Computed values

Calculations on WHfS2Te2 [P-3m1] with r²SCAN+D3(BJ) yield a near-Fermi-level density of states (DOS, window half-width ≈ 0.4 eV) of 0.454 states/eV per atom.
Calculations on the H_i defect in Ta2PdS6 [C2/m] (under the most favorable growth conditions for the defect) with r²SCAN+rVV10 with HSE06 band edges yield a ΔEf(q = +1) with the Fermi energy at the VBM of 0.62 eV, a ΔEf(q = 0) with the Fermi energy at the VBM of 0.91 eV and a ΔEf(q = -1) with the Fermi energy at the VBM of 1.95 eV.
With DFT-PBEsol, we obtain for BaPtGe3 [Fmm2] a cell volume per atom of 21.1 A^3/atom. In experiments on BaPtGe3 (I4mm), the volume is 21.31 Å³/atom (293 K, diffraction).
Calculations on K2Mn(SO4)2·2H2O [P-1] with BEEF-vdW yield a cell length a of 6.744 Å, a unit cell dimension b of 7.514 Å, a unit cell dimension c of 10.870 Å, a unit-cell parameter α of 73.57 °, an angle between the a and c axes of 73.56 ° and a γ of 70.87 °.
Calculations on Rb2U3WO12 [C2/m] with r²SCAN+U yield an electron occupation of the 4p subshell per rubidium atom of 6.0, a Rb 4p-band center vs. VBM (occupied states) of -10.53 eV, an electron occupation of the 6d subshell per uranium atom of 1.6, a U 6d-band center vs. VBM (occupied states) of -3.97 eV, an electron occupation of the 5f subshell per uranium atom of 2.5 and a U 5f-band center vs. VBM (occupied states) of -1.97 eV.
With DFT-r2SCAN, we obtain for Na2ZnSi2O6 [Fdd2] (at 600 kelvin) a phonon thermal conductivity along the a axis of 1.8 W m⁻¹ K⁻¹, a lattice contribution to the b-axis thermal conductivity of 1.5 W m⁻¹ K⁻¹ and a lattice thermal conductivity along the c axis of 1.7 W m⁻¹ K⁻¹.
Calculations on Sc3Al2N5 [C2/m] with DFT-PBEsol yield a polycrystalline transverse sound velocity of 6.109 km s⁻¹ and an elastic-constant Debye temperature TD of 930.9 K.
Calculations on Tl3La2TmS6 [C2/m] with r²SCAN+rVV10 yield an electron eff. mass (7° off the (100) normal) of 0.60 m₀, an electron effective mass along b of 0.82 m₀ and a me* (7° from [001]) of 1.7 m₀.
With DFT-HSE06, we obtain for Hf2RhIrAs2 [Pm] a computed direct gap Eg^dir of 0.56 eV, a computed band gap in the presence of spin-orbit coupling of 0.48 eV and a computed minimum direct band gap with spin-orbit coupling of 0.48 eV.
Calculations on Sr6ScAl(BO3)6 [R-3] with DFT-r2SCAN yield an electron occupation of the 2p subshell per oxygen atom of 5.1 and an O 2p-band center vs. VBM (occupied states) of -2.35 eV.
With DFT-r2SCAN, we obtain for the (001) surface of Ta5NbC6 [C2/m] (terminated by a half layer of Ta2Nb over 3 C) a scalar surface stress ½ Tr f (positive if tensile) of 0.3 N/m.
With r²SCAN+U shifted to the HSE06 gap, we obtain for RaCr(PO4)2 [C2/m] a refractive index in the long-wavelength limit of 1.99, an ε∞ of 3.96, a 589 nm refractive index of 1.99, a long-wavelength birefringence of 0.438, a double refraction for 589 nm light of 0.424 and an optical absorption edge at 1 μm⁻¹ (direct transitions only) of 1.90 eV.
With DFT-r2SCAN, we obtain for La8CoNi2 [C2/m] a formation energy per atom of -0.10 eV per atom.
With r²SCAN+U, we obtain for CaUF6 [Fm-3m] a separation of the two highest valence bands in the VBM spin channel of 0.22 eV.
With DFT-r2SCAN, we obtain for Mg2Pd3Cu3 [Pmmm] an imaginary part of the dielectric constant due to interband transitions at 0.5 eV of 40, an imaginary part of the dielectric constant due to interband transitions at 0.75 eV of 53, an imaginary part of the dielectric constant due to interband transitions at 1 eV of 33, an imaginary part of the dielectric constant due to interband transitions at 1.25 eV of 36, an imaginary part of the dielectric constant due to interband transitions at 1.5 eV of 24 and an imaginary part of the dielectric constant due to interband transitions at 2 eV of 17.
Calculations on Ga4Al2O9 [P-3c1] with r²SCAN with independent particles and HSE06's gap, at 589 nm yield a birefringence at 589 nm (if below the direct band gap) of 0.025 and a refractive index at 589 nm (for photon energies below the direct gap) of 1.87.
Calculations on Nd4Cu2O7 [C2/m] with DFT-r2SCAN yield a me* (DOS) of 0.50 m₀, an effective density of states for electrons at T = 300 K of 8.7e+18 cm^-3, an E_CB2 − E_CB1 of 1.04 eV, an effective mass of holes of 3.2 m₀, a density of states effective mass of holes of 6.6 m₀ and a Nv at 300 K of 4.2e+20 cm^-3.
Calculations on MnAu4Sn [P4/mmm] with DFT-r2SCAN yield a Fermi-level density of states of 0.30 per eV per atom.
With DFT-r2SCAN, we obtain for Y3Pd7Ge2 [I4/mmm] a shortest Pd–Ge bond length of 2.47 Å and a shortest Y–Pd bond length of 2.83 Å.
With r²SCAN+U, we obtain for RbNiSbF6 [P3] a saturation magnetization of 0.15 T.
Calculations on PdSi on Si(111), with segregated Ir with DFT-r2SCAN yield an interfacial energy of 0.32 J/m².
Calculations on CaAg2NpCl8 [P2/m] with r²SCAN+rVV10 yield a zz component of the Ag electric-field-gradient tensor in its principal axis system of 5.09 ×10²¹ V/m², a η of the EFG at Ag of 0.04, a zz component of the Ca electric-field-gradient tensor in its principal axis system of -3.50 ×10²¹ V/m², a η of the EFG at Ca of 0.42, a Ca NQCC (absolute value) of 3.46 MHz and a Ca NQR frequency ν_NQR (highest line) of 0.727 MHz.
Calculations on amorphous TiO2–Ta2O5–HfO2 (72.9 mol% TiO2, 10.5 mol% Ta2O5, 16.6 mol% HfO2) with r²SCAN with HSE06's shift (remark: a learned potential made the glass) yield a computed optical band gap Eg from the Tauc plot of 4.190 eV and a n (λ = 633 nm) of 2.297.
With DFT-r2SCAN, we obtain for BaCa4Mg [P4/mmm] a local magnetic moment on Ba of 0.06 μ_B and a local magnetic moment on Mg of -0.05 μ_B.
Calculations on ZnPuO4 [Pnc2] with r²SCAN shifted to the HSE06 gap yield a computed onset energy in excess of the band gap Eg of 0.36 eV, an optical absorption edge at 10 μm⁻¹ (direct transitions only) of 2.75 eV, a direct absorption coefficient at 589 nm of 0.00 per μm and an ideal PCE at 0.5 μm absorber thickness (direct transitions only) of 8.8 %.
Calculations on Mn2Co3Zn3 [Pmmm] with DFT-r2SCAN yield a shortest Co–Zn bond length of 2.54 Å and a shortest Mn–Co bond length of 2.54 Å.
Calculations on CoSn4 [P4/mmm] with DFT-r2SCAN yield a cobalt 3d density of states at the Fermi energy per eV per cobalt atom of 0.70, a tin 5s density of states at the Fermi energy per eV per tin atom of 0.069 and a tin 5p density of states at the Fermi energy per eV per tin atom of 0.24.
With SevenNet-0 (machine-learned potential), we obtain for the V_O^0 defect (site 1 of 6) in ScZn3GaO6 [R3m] (supercell size: 33 atoms, reference: pure elements) a ΔEf of 4.62 eV.
With r²SCAN+rVV10 with HSE06 band edges, we obtain for a tetragonal AlInP2(001) [zincblende (100)]/tetragonal PbClF(001) stack a valence band offset of the film with respect to the substrate of 2.56 eV and a conduction band offset of the film with respect to the substrate of 0.464 eV.
Calculations on In4Se3S [P63mc] with r²SCAN and r²SCAN+rVV10 yield an ordinary index of refraction no (E ⊥ c) of 2.665 and a refractive index for polarisation parallel to the c-axis of 2.569.
With r²SCAN+U, we obtain for Na6CoCl8 [R-3m] a basal-plane hole effective mass of 4.5 m₀ and a hole effective mass along the c axis of 4.5 m₀.
With DFT-HSE06, we obtain for PuNTe [P4/nmm] (+3% biaxial strain in the (001) plane, other dimensions held) a computed E_gap of 0.00 eV.